Simulation summary

We ran r²SCAN on Co3Ni3Cu (Cm) and found that its volume is 10.7 Å3/atom.
Experiment gives CdCl2 (R-3m) a volume of 24.94 Å³/atom (diffraction). We ran r2SCAN+D4 on CdCl2 (R-3m) and found that its volume is 25.1 Å3/atom.
We ran BEEF-vdW on rhombohedral In3GaAsSb3 (R3m) ((10-10) biaxial strain, ε = +0.8%) and found that its volume is 34.3 Å3/atom.
We ran r²SCAN on IrAuIn2 (Fm-3m) and found that its volume is 18.1 Å3/atom.
We ran vdW-DF3-opt2 on tetragonal Sn7Ge (I-42m) and found that its volume is 26.8 Å3/atom.
When orthorhombic LuRuSi3 (Cmmm) is calculated with r²SCAN, the volume is 16.6 Å3/atom.
We ran WC on cubic ZnPd2In (Fm-3m) and found that its volume is 15.6 Å3/atom.
We ran PET-MAD-S 1.6 (machine-learned potential) on rhombohedral Sn4SSeTe2 (R-3m) (at 1.5 GPa) and found that its volume is 28.2 Å3/atom.
When orthorhombic Tl2CdFeF6 (Immm) is calculated with r2SCAN+U, the volume is 15.8 Å3/atom.
We ran r2SCAN+rVV10 on Ho5NiSb2 (Pnma) and found that its volume is 25.5 Å3/atom.
When VB (Cmcm) is measured, the volume is 9.43 Å³/atom (diffraction). When CrB-type VB (Cmcm) is calculated with GGA-PBEsol, the volume is 8.8 Å3/atom.
When tetragonal BaMg2AgGa (I4mm) is calculated with PET-MAD-S 1.6 (machine-learned potential), the volume is 26.0 Å3/atom.
When orthorhombic Ni3Al (Pmmn) is calculated with r²SCAN, the volume is 11.0 Å3/atom.
As measured, HgS (F-43m) has a volume of 25.05 Å³/atom (diffraction). When HgS (P63mc) is calculated with r2SCAN+rVV10, the volume is 25.6 Å3/atom.
When trigonal HfGa2Al (P-3m1) is calculated with r²SCAN, the volume is 16.7 Å3/atom.
We ran r²SCAN on tetragonal Co3O2F4 (P4_2/mnm) and found that its volume is 10.6 Å3/atom.